DFT results

compound  space group  system  measured  theory  remark  result
Mg2HgZnSe4  I-42m  -  -  r2SCAN+SOC  -  undoped Seebeck coefficient (a, 900 K) -632 μV/K; undoped Seebeck coefficient (c, 900 K) -619 μV/K
Au1 Bi2 Pd1  P-3m1, No. 164  -  -  r2SCAN  -  states at the Fermi level per eV per atom of its element (Pd 4d) 0.19; states at the Fermi level per eV per atom of its element (Au 5d) 0.11; states at the Fermi level per eV per atom of its element (Bi 6s) 0.033; states at the Fermi level per eV per atom of its element (Bi 6p) 0.52
ScTi5N4  Fddd  (001) surface  -  PBEsol  -  surface energy 1.93 J/m2
C₁₂H₆F₆N₂O  C2/c, No. 15  -  -  r2SCAN+rVV10  -  electron mass (at 9° from c) 3.5 m_e; electron mass (at 9° from the normal to the bc plane) 16 m_e; electron mass (along b) 20 m_e
bismuth phosphate  P2₁/m, No. 11  -  -  r2SCAN  -  strongest Raman line 230 cm-1; strongest Raman line percent of area 54; strongest Raman line efficiency 590 ×10⁻⁹ per cm per sr; total Raman efficiency 1100 ×10⁻⁹ per cm per sr; mean electronic permittivity 3.79
Fe1 Ni1 Pt1 V1  I-4m2, No. 119  -  -  r2SCAN  -  plasma frequency 3.96 eV; rms Fermi velocity 3.18 ×10⁵ m/s; resistivity times mean free path 11.8 ×10⁻¹⁶ Ω m²; lowest plasma frequency 3.71 eV; highest plasma frequency 4.43 eV; resistivity times mean free path along best axis 9.92 ×10⁻¹⁶ Ω m²
Sb2 Se1 Te2  P-1, No. 2  -  Sb2 Se1 Te2 (R-3m): band gap = 0.34 eV (296 K, optical transmission)  HISS+SOC  -  theoretical widest gap near the Fermi level 0.223 eV; theoretical gap between filled and empty levels 0.223 eV
Cs3 Sc2 Te6 Tl1  C2/c, No. 15  -  -  HSE06  -  formation energy -1.11 eV/atom
CaCo2RhSi2  Imma  -  -  r2SCAN  -  resistivity times mean free path along worst axis 31.7 ×10⁻¹⁶ Ω m²
In1 O1 Y3  I4/mmm, No. 139  -  -  r2SCAN  -  reflectance (450 nm) 40 %; reflectance (550 nm) 48 %; reflectance (633 nm) 55 %; reflectance (650 nm) 55 %
BaLa2Te3  P-3m1  -  -  r2SCAN+rVV10  -  states at Fermi level with spin-orbit coupling 0.47 per eV per atom
Au4 Ga1 Sr2 Zn2  I4/mmm, No. 139  -  -  r2SCAN  -  absorption of a small sphere in water (400 to 700 nm) 24 μm²/μm³; absorption of a small sphere in water (700 to 1350 nm) 4.0 μm²/μm³
Br1 Cu2 I2 Rb1  P2₁/m, No. 11  -  -  r2SCAN+rVV10  -  field gradient Vzz (Rb) 1.52 ×10²¹ V/m²; field gradient's asymmetry (Rb) 0.02; quadrupole coupling size (Rb) 4.90 MHz; highest NQR line (Rb) 2.45 MHz; field gradient Vzz (Cu) -1.65 ×10²¹ V/m²; field gradient's asymmetry (Cu) 0.32
Cd1 Mg3 S3 Se1  Amm2, No. 38  -  -  WC  doubtful: it includes the strain energy of another functional's geometry  formation energy -1.19 eV/atom
C4 Si1 Ta1 V2  P3m1, No. 156  -  -  PET-OMat-S (machine-learned potential)  -  lowest optical phonon at the zone centre (negative if imaginary) 64.40 cm⁻¹
Ca1 Ga1 Ge5 Mn6  P-6m2, No. 187  -  -  r2SCAN  -  shear modulus 64 GPa